Simulation summary

Crystal	Space group	Case	observed	Functional	Volume [Å³ per atom]
Rh3Sb	I4/mmm	-	-	r²SCAN	15.2
FeCo4Ni4	I4/mmm, No. 139	-	-	r²SCAN	10.8
MgZn4O5	I-4m2	-	-	MS-PBEl	12.2
CsKSe	P42/mmc, No. 131	-	-	PET-OMat-S (machine-learned potential)	45.9
Ge2N2O	Imm2, No. 44	-	Ge2N2O (Cmc21): volume 13.68 Å³/atom (diffraction)	LDA	13.3
In4Ga3P3As4	R3m, No. 160	at 1.5 GPa	-	r²SCAN	24.3
ScAsS4	I-4, No. 82	-	-	r2SCAN+D3(BJ)-ATM	24.9
MgHg3Se2Te2	Cmmm	-	-	r²SCAN	25.9
Pd5Zn	Cmmm, No. 65	-	-	r²SCAN	14.6
ordered In0.8Al0.2As	I-4m2, No. 119	-	-	r²SCAN	27.3
KCdClF2	P4/mmm, No. 123	-	-	r²SCAN	20.3
CsCdGaF6	Pnma, No. 62	-	-	HSE06	16.7
Hf3Ge2	P4/mbm	-	-	PET-OMAD-S (machine-learned potential)	18.4
TaRhZn	P63/mmc, No. 194	-	-	r²SCAN	14.8
Mg4PtZn2	R-3m, No. 166	-	-	r²SCAN	18.2
UPdSi	Pnma, No. 62	-	-	r²SCAN	19.2
BiMgF6	Fm-3m, No. 225	-	-	r²SCAN	17.3
RbPt(SO4)2	P-1, No. 2	-	-	r²SCAN	14.8
Mn2Fe3	Fmmm, No. 69	at 12 GPa	-	r²SCAN	10.7
Ti3Se	Cmcm, No. 63	-	-	r2SCAN+D3(BJ)-ATM	16.1
Pd2AuAl3	P4/mmm	-	-	PBEsol	14.7
Ba4Zn2Bi3P	Cm	-	-	PBEsol	34.2
ZrSe3	P21/m	-1.5% biaxial strain in the (001) plane	unstrained ZrSe3 (P21/m): volume 23.89 Å³/atom (diffraction)	SCAN+rVV10	23.5
SrGe2F6	C2/c, No. 15	-	-	r²SCAN	18.8